Laboratory data

When NdTa7O19 (P-6c2, 54 atoms per cell, 293 K, powder XRD) is measured, the conventional cell volume is 668.5 Å³, or 12.38 Å³ per atom.
Researchers measured C13H8I2O (Ccc2, 96 atoms per cell, 295 K, diffraction) and found that its conventional cell volume is 1267 Å³, or 13.20 Å³ per atom.
When CdTe (zincblende, F-43m, Z = 4, 298 K) is measured, the conventional cell volume is 272.3 Å³, or 34.04 Å³ per atom.
Researchers measured C (graphite, P63/mmc, 4 atoms per cell, pyrolytic graphite) and found that its conventional cell volume is 35.17 Å³, or 8.79 Å³ per atom.
Researchers measured Fe2SiO4 (spinel, Fd-3m, Z = 8, single crystal, 464 K, X-ray diffraction) and found that its conventional cell volume is 561.7 Å³, or 10.03 Å³ per atom.
When Hg2Br2 (β, Hg2Cl2 type, I4/mmm, 8 atoms per cell) is measured, the conventional cell volume is 242.4 Å³, or 30.30 Å³ per atom.
When Cu3As (P-3c1, 24 atoms per cell, diffraction) is measured, the conventional cell volume is 314.7 Å³, or 13.11 Å³ per atom.
Researchers measured Eu2Mo3H2Se2O17 (P21/m, 52 atoms per cell, 293 K, diffraction) and found that its conventional cell volume is 694 Å³, or 13.35 Å³ per atom.
Researchers measured LuAlB4 (Cmmm, Z = 4, single crystal, 298 K, single-crystal X-ray diffraction) and found that its conventional cell volume is 237.2 Å³, or 9.88 Å³ per atom.
When RhBi4 (α, cubic Ia3d, Ia-3d, 120 atoms per cell) is measured, the conventional cell volume is 3327 Å³, or 27.72 Å³ per atom.
When RuSi (α, CsCl type, Pm-3m, 2 atoms per cell) is measured, the conventional cell volume is 24.39 Å³, or 12.19 Å³ per atom.
Researchers measured Dy4CrGa12 (Im-3m, 34 atoms per cell, single crystal, single-crystal X-ray diffraction) and found that its conventional cell volume is 629.9 Å³, or 18.53 Å³ per atom.
Researchers measured Cu2Sb (C38 (Cu2Sb type), P4/nmm, Z = 2) and found that its conventional cell volume is 97.74 Å³, or 16.29 Å³ per atom.
When KNaEuTaO5 (P4/nmm, Z = 2, 294 K, diffraction) is measured, the conventional cell volume is 266.1 Å³, or 14.78 Å³ per atom.
Researchers measured KTaO3 (Pm-3m, Z = 1, 298 K, diffraction) and found that its conventional cell volume is 63.44 Å³, or 12.69 Å³ per atom.
When H6C5N2O4 (P-1, Z = 2, 293 K, diffraction) is measured, the conventional cell volume is 335.9 Å³, or 9.88 Å³ per atom.
Researchers measured TiAs2O7 (C2/c, Z = 4, 298 K, diffraction) and found that its conventional cell volume is 498.3 Å³, or 12.46 Å³ per atom.
Researchers measured YbCdSn (hexagonal, P-62m, Z = 3, 300 K, powder XRD) and found that its conventional cell volume is 233.7 Å³, or 25.96 Å³ per atom.
Researchers measured LaCuSe2 (P21/c, Z = 4, diffraction) and found that its conventional cell volume is 369 Å³, or 23.06 Å³ per atom.
When Cu2GeSe3 (Imm2, 12 atoms per cell, polycrystal, powder XRD) is measured, the conventional cell volume is 257.6 Å³, or 21.46 Å³ per atom.
When LaSb (rock salt, Fm-3m, 8 atoms per cell) is measured, the conventional cell volume is 273.4 Å³, or 34.17 Å³ per atom.
Researchers measured ZnS (2H wurtzite, P63mc, Z = 2, pure end member of linear composition fit) and found that its conventional cell volume is 79.19 Å³, or 19.80 Å³ per atom.
Researchers measured Pb3O4 (minium, tetragonal, P42/mbc, 28 atoms per cell, 298 K, neutron powder diffraction) and found that its conventional cell volume is 509.5 Å³, or 18.20 Å³ per atom.
Researchers measured K2GdF (Pnma, 16 atoms per cell, diffraction) and found that its conventional cell volume is 529.2 Å³, or 33.08 Å³ per atom.